MnCN2 (P-6m2), on the lattice of FeCN2 by HSE06 hybrid DFT (remark: doubtful) => calculated bandgap energy 1.6 eV; vs lab value: unstrained MnCN2 (R-3m): band gap 3.4 eV (powder, 295 K, N K-edge X-ray emission and absorption)
CrGeSe3 (R-3), T = 600 K by r2SCAN+rVV10 => lattice thermal conductivity κL 6.5 W/m·K, lattice thermal conductivity κ_pure of isotopically pure material 6.6 W/m·K, lattice contribution to the thermal conductivity with 100 nm grains 3.8 W/m·K, lattice component of thermal diffusivity 3.6 mm²/s, constant-volume volumetric heat capacity ρc_v 1.81 MJ/(m³ K), specific-heat-weighted anharmonic phonon linewidth in percent of frequency 1.8
KMn4As3 (P4/mmm) by r2SCAN meta-GGA => net spin moment 0.0 μB/atom
La2Ni3IrGe4 (P4mm) by r2SCAN meta-GGA => Bader partial charge averaged over La sites 1.57 e, Bader partial charge averaged over Ni sites -0.38 e, Bader partial charge averaged over Ir sites -1.29 e, Bader partial charge averaged over Ge sites -0.18 e
Y7SbSe5 (Cmcm) by r2SCAN+rVV10 => DOS-weighted average of E − EF over occupied Se 4p states -5.07 eV
Y3FeAl3Si2 (P-62m) by r2SCAN meta-GGA => dNN(Fe–Al) 2.62 Å, dNN(Al–Si) 2.73 Å, dNN(Y–Fe) 2.84 Å
CdInPS (R3m) by r2SCAN+rVV10 => mean on-site interatomic force constant (IFC) for Cd 91 N/m, mean on-site interatomic force constant (IFC) for In 151 N/m, mean on-site interatomic force constant (IFC) for P 172 N/m, mean on-site interatomic force constant (IFC) for S 123 N/m
ordered BaZr0.75Ti0.25B2O6 (R-3c) by r2SCAN+rVV10 => density 4.39 g/cm^3, energy relative to the most stable decomposition products 6 meV/atom, atomisation energy per atom 6.95 eV/atom
pyrochlore Ca2Ta2O7, ε_[111] = -4.5%, uniaxial by HSE06 hybrid DFT => calculated bandgap energy 3.7 eV
TiWP2 (P-3m1) by r2SCAN meta-GGA => D(EF) 0.41 per eV per atom
monolayer GeSe on Mo(111) by r2SCAN+rVV10 (remark: the sheet didn't stay whole) => Wad (unrelaxed) 4.247 J m-2, contact work function 4.103 eV, vacuum level shift on adding the 2D layer 0.515 eV
TmSc3O6 (P21/m) by r2SCAN meta-GGA => E_f -3.8 eV/atom